Simulation summary

Within r²SCAN, Y8CuGe5 [I-4, No. 82] is found to have a net magnetic moment μ of 0.1 μB/atom.
Y2AgAl3 [Cm, No. 8] was studied in r²SCAN, where its net magnetic moment μ equals 0.1 μB/atom.
Within r²SCAN+U, Pb3Fe2F12 [P-1, No. 2] is found to have a net magnetic moment μ of 0.0 μB/atom.
pyrite ReN2 was studied in r²SCAN, where its net magnetic moment μ equals 0.0 μB/atom.
MoTeO6 [C2/c, No. 15] was studied in r²SCAN+U, where its net magnetic moment μ equals 0.0 μB/atom.
Within revPBE+D3, K6Yb3P5S20 [C2/c, No. 15] (remark: it relaxed far from the starting structure) is found to have a net magnetic moment μ of 0.1 μB/atom.
AgCrF7 [Pnma] was studied in r²SCAN, where its net magnetic moment μ equals 0.0 μB/atom.
CuSiO3 [Pmma, No. 51] was studied in PBEsol+D3(BJ) (remark: not the ground state), where its net magnetic moment μ equals 0.2 μB/atom.
Within r²SCAN+rVV10, FrYbMnSe3 [Cmcm, No. 63] is found to have a net magnetic moment μ of 0.7 μB/atom.
Rb3NaCu2F9 [P-3m1, No. 164] was studied in r²SCAN, where its net magnetic moment μ equals 0.0 μB/atom.
L10 FePd [P4/mmm] was studied in DFT-LDA, where its net magnetic moment μ equals 1.6 μB/atom. Experimentally, FePd (alloy, Fm-3m) has a saturation moment per atom of 1.685 μB (magnetic induction).
Within r²SCAN+U, Na4Ce2Cl9 [P-3c1, No. 165] is found to have a net magnetic moment μ of 0.2 μB/atom.
Within r²SCAN0, CoGa3 [P4_2/mnm, No. 136] is found to have a net magnetic moment μ of 0.2 μB/atom.
Within r²SCAN+U, Fe5O4F8 [Cmmm, No. 65] is found to have a net magnetic moment μ of 0.2 μB/atom.
Within r²SCAN, NdRe2Si2B [P4/mmm, No. 123] (remark: 4f moments left out) is found to have a net magnetic moment μ of 0.0 μB/atom.
TcAlGe [C2/c, No. 15] was studied in r²SCAN, where its net magnetic moment μ equals 0.0 μB/atom.
Within r²SCAN+U+rVV10, Fe3Si4O12 [P-1, No. 2] is found to have a net magnetic moment μ of 0.0 μB/atom.
Within r²SCAN+U+rVV10, NiZrSnO6 [P2_1/c, No. 14] (remark: the magnetic order is undecided) is found to have a net magnetic moment μ of 0.1 μB/atom.
Within GGA-PBEsol, NbAl2Co [I4/mmm, No. 139] (ferromagnetic) is found to have a net magnetic moment μ of 0.2 μB/atom.
Within r²SCAN+rVV10, zircon-type PrVO4 (remark: 4f moments left out) is found to have a net magnetic moment μ of 0.0 μB/atom.
Within r²SCAN, Lu2Ta3ReRu8OsSn5 [Pmm2] is found to have a net magnetic moment μ of 0.0 μB/atom.
Re2B3 [P6_3/mmc, No. 194] was studied in r²SCAN, where its net magnetic moment μ equals 0.0 μB/atom.
SnMoF6 [C2/m] was studied in r²SCAN+U, where its net magnetic moment μ equals 0.2 μB/atom.
La2Ni15Au2 [R-3m, No. 166] was studied in r²SCAN, where its net magnetic moment μ equals 0.4 μB/atom.